Calculated properties

VRu (P4/mmm) / r2SCAN / atomic volume: 13.3 Å3/atom [experiment: volume = 13.55 Å³/atom (diffraction)]
KYTe2 (R-3m) / HSE06 / computed minimum direct band gap: 3.03 eV / computed SOC-corrected band gap: 1.71 eV / mass per unit volume: 4.46 g/cm³ / E<sub>hull</sub> (compound itself excluded from the hull): -142 meV per atom
Ca<sub>3</sub>IrCu<sub>2</sub> (Pnma) / r2SCAN / worst-axis ρ<sub>0λ</sub>: 43.6 ×10⁻¹⁶ Ω m²
(110) MgNb<sub>2</sub>O<sub>4</sub> surface (Pbcm), 2 Nb termination above 3 O, from the bulk band edges / HSE06 / surface EA: 2.44 eV
Sr<sub>2</sub>BiInTe<sub>5</sub> (Cmc2<sub>1</sub>) / r2SCAN+rVV10 / atomic volume: 34.5 Å3/atom
CaAl2Bi2 (R-3m) / r2SCAN / mass per unit volume: 5.594 g/cm³ / avg. NN distance r<sub>NN</sub>: 2.796 Å / a: 4.423 Å / c lattice constant: 26.91 Å / mean Bi-site bond distance (CN = 3): 2.795 Å
HfTi<sub>3</sub>Al<sub>3</sub> (P6<sub>3</sub>/m) / r2SCAN / absolute value of the nuclear quadrupole coupling constant of titanium: 14.8 MHz / highest pure quadrupole resonance frequency of titanium: 3.18 MHz / electric field gradient V<sub>zz</sub> at Al: 1.54 ×10²¹ V/m² / EFG asymmetry parameter η at the Al site: 0.63 / absolute value of the nuclear quadrupole coupling constant of aluminum: 5.45 MHz / highest pure quadrupole resonance frequency of aluminum: 1.53 MHz
BaSr<sub>2</sub>O<sub>3</sub> (P-3m1) / r2SCAN / atomic volume: 18.5 Å3/atom
ZrRhPtCu (Pmmm) / r2SCAN / worst-axis ρ<sub>0λ</sub>: 36.8 ×10⁻¹⁶ Ω m²
SrMnCl<sub>6</sub> (C2/c) / r2SCAN+U+rVV10 / mean Mn spin moment together with the spin it induces in its surroundings: 3 Bohr magnetons
Cl (P2<sub>1</sub>/c) / r2SCAN+D3(BJ) / lowest Γ-point phonon frequency excluding acoustic modes (imaginary reported as negative): 64.13 cm⁻¹
La2Mg4RuAg (Amm2) / r2SCAN / ρ<sub>a</sub>(300 K): 59 micro-ohm cm / ρ (I ∥ b) at 300 K: 38 micro-ohm cm / c-axis resistivity at 300 K: 110 micro-ohm cm